DFT (r2SCAN) gives SrZnP2 [Pnma] an energy above hull of 78 meV/atom, a cohesive energy of 3.31 eV/atom, a states at Fermi level of 0.07 per eV per atom, an unenhanced Sommerfeld coefficient of 0.64 mJ/(mol K²) and a density of 4.24 g/cm³.

DFT (r2SCAN) predicts that Ta4Nb4W [I4/mmm] has an energy above hull of 3 meV/atom, a cohesive energy of 7.31 eV/atom, a states at Fermi level of 1.13 per eV per atom, an unenhanced Sommerfeld coefficient of 24.03 mJ/(mol K²), a density of 13.3 g/cm³ and a formation energy with spin-orbit coupling of -0.028 eV/atom.

DFT (r2SCAN) predicts that CaIrSi$_{3}$ [I4mm, tetragonal] has a superconducting gap of 0.55 meV, a gap spread of 44 %, a London penetration depth of 56 nm, a coherence length of 140 nm, a Sommerfeld coefficient with phonon enhancement of 7.0 mJ/(K² mol of formula units) and a states of both spins at Fermi level of 0.37 per eV per atom. As measured, it has a Sommerfeld coefficient of 6.6 mJ/(mol K²) (from 0.35 to 5 K, by heat capacity, on single crystals).

DFT (r2SCAN) gives YAg$_{4}$Al [F-43m, cubic] an energy above hull of 115 meV/atom, a cohesive energy of 3.35 eV/atom, a states at Fermi level of 0.08 per eV per atom, an unenhanced Sommerfeld coefficient of 1.20 mJ/(mol K²) and a density of 7.81 g/cm³.